Experimental results

composition	unit cell volume (measured)
TiC (NaCl type, Fm-3m, Z = 4)	81.27 Å³, or 10.16 Å³ per atom
CeSnAu (P63mc, Z = 2, diffraction)	149.3 Å³, or 24.89 Å³ per atom
Cs3NdCr3O12 (C2/c, 152 atoms per cell, diffraction)	2875 Å³, or 18.92 Å³ per atom
ScFeZn4O7 ((1,4)-type, P63/mmc, Z = 2)	305 Å³, or 11.73 Å³ per atom
RbReSO3 (P21/c, 24 atoms per cell, diffraction)	519.9 Å³, or 21.66 Å³ per atom
K2PdCl4 (P4/mmm, Z = 1, X-ray diffraction)	205.8 Å³, or 29.40 Å³ per atom
H10WC2S4N2 (P212121, Z = 4, 293 K, diffraction)	952.8 Å³, or 12.54 Å³ per atom
Rh2ZnO4 (spinel, Fd-3m, 56 atoms per cell)	622.2 Å³, or 11.11 Å³ per atom
GdRhIn2 (Cmcm, Z = 4, X-ray diffraction)	345.4 Å³, or 21.59 Å³ per atom
LiGa2Rh (Fm-3m, 16 atoms per cell, diffraction)	216.8 Å³, or 13.55 Å³ per atom
C7H7ClCoN2O4 (C2/c, Z = 4, 295 K, diffraction)	922.1 Å³, or 10.48 Å³ per atom
ErMnO3 (hexagonal, P63cm, Z = 6)	368.8 Å³, or 12.29 Å³ per atom
Ag2MoO4 (Fd-3m, 56 atoms per cell, diffraction)	794 Å³, or 14.18 Å³ per atom
Ca2MnAlO5 (Ima2, 36 atoms per cell, 2 K, neutron powder diffraction)	427.3 Å³, or 11.87 Å³ per atom
CoCr2O4 (H1_1 (spinel type), Fd-3m, 56 atoms per cell, diffraction)	580.1 Å³, or 10.36 Å³ per atom
NaNbO3 (Pca21, Z = 8, diffraction)	471.5 Å³, or 11.79 Å³ per atom
Ta6S (P-1, Z = 2, diffraction)	241.7 Å³, or 17.26 Å³ per atom
Y4MnGa6Ge6 (Im-3m, 34 atoms per cell, 100 K, diffraction)	627.8 Å³, or 18.46 Å³ per atom
Ba (α, bcc, Im-3m, 2 atoms per cell, 298 K)	126.7 Å³, or 63.36 Å³ per atom
Nb3CrSe6 (P6322, Z = 2, powder X-ray diffraction)	388.7 Å³, or 19.43 Å³ per atom
LuMnO3 (P63cm, Z = 6, diffraction)	359.5 Å³, or 11.98 Å³ per atom
RhO2 (rutile, P42/mnm, Z = 2)	62.27 Å³, or 10.38 Å³ per atom
Ba2Hg (I4/mmm, Z = 2, diffraction)	268 Å³, or 44.66 Å³ per atom
La(In2Ni)3 (Pmmn, Z = 2)	402.5 Å³, or 20.12 Å³ per atom